Calculated properties

Q: What does DFT (r2SCAN) give for chalcopyrite CuFeS₂ (for T = 300 K)?
A: The κ_lat is 12 W m⁻¹ K⁻¹, the lattice thermal conductivity without isotope scattering is 12 W m⁻¹ K⁻¹, the lattice thermal conductivity including grain-boundary scattering (100 nm grains) is 4.2 W m⁻¹ K⁻¹, the lattice thermal diffusivity is 5.6 mm²/s, the CV is 2.07 MJ/(m³ K) and the heat-capacity-weighted anharmonic linewidth (% of frequency) is 3.0.
As measured, it has a thermal conductivity of 6.7 W/(m K) (polycrystal, 98% dense, 323 K, less the electrons' part, laser flash).